First-principles data

| Formula | Space group | Case | observed | Theory | Remark | net magnetic moment μ [μB/atom] |
|---|---|---|---|---|---|---|
| ordered LaRh₂As₀.₅P₁.₅ | P4̄m2 | - | - | r2SCAN | - | 0.00 |
| HgBeS₂ | I4̄2d | - | - | HSEsol | - | 0.00 |
| TaNbWOs | F4̄3m | - | - | r2SCAN | - | 0.00 |
| americium tribromide | Cmcm | - | - | r2SCAN+rVV10 | - | 1.50 |
| Cs₅NpO₅ | C2/m | - | - | r2SCAN+rVV10 | - | 0.00 |
| Ga₃Al₁₀O₁₇ | C2/m | - | - | r2SCAN | - | 0.00 |
| ZrCoNiSi₂ | I4̄m2 | - | - | HSE06 | - | 0.33 |
| NaZn₄AuSc₂O₈ | R3̄m | - | - | PBEsol | - | 0.00 |
| Fe₃Ir₃Co₈ | Cmmm | ε = +3% along [010], all other strain components zero | - | PBEsol | - | 1.53 |
| Nd3Ni13B2 | P6/mmm | - | Nd3Ni13B2 (phase not stated): saturation moment per atom = 0.381 μB (4.2 K, at 9 T) | vdW-DF-cx | 4f moments left out | 0.06 |
| thallous oxide | P3̄m1 | - | - | rev-vdW-DF2 | - | 0.00 |
| SrCaMnGaO5 | C2 | - | - | r2SCAN+U | - | 0.00 |
| UPd₂Ga | Pnma | - | - | r2SCAN | - | 0.00 |
| InGe₂Se | P3m1 | - | - | HSE06+D3 | - | 0.00 |
| KCuS | Cmcm | - | - | r2SCAN+rVV10 | - | 0.00 |
| Tl₃Si₂₆ | R3m | - | - | r2SCAN+rVV10 | - | 0.00 |
| BaAgVTe3 | P21/m | - | - | HSE06 | - | 0.33 |
| Ta₄MoSe₁₀ | Cm | - | - | r2SCAN+rVV10 | - | 0.12 |
| BaAlRhO₄ | R3̄ | - | - | r2SCAN | - | 0.00 |
| La₂ScGa₂ | C2/m | - | - | r2SCAN | - | 0.08 |
| AgFeO2 | - | (001) film, about 10 Å thick (on the ordered crystal's own axes) | - | optPBE-vdW | - | 0.50 |
| inverse Heusler Fe2CoSi | F-43m | +2% biaxial strain in the (001) plane | unstrained Fe2CoSi (F-43m): saturation moment per atom = 1.22 μB (polycrystal, 5 K, SQUID magnetometry at 5 T) | GAM | - | 1.49 |
| Heusler Rh2MnSn | Fm-3m | - | saturation moment per atom = 0.775 μB (Heusler, 5 K) | vdW-DF3-opt2 | in its own antiferromagnetic order | 0.00 |
| GdAgGe | P6̄2m | - | - | BEEF-vdW | - | 2.34 |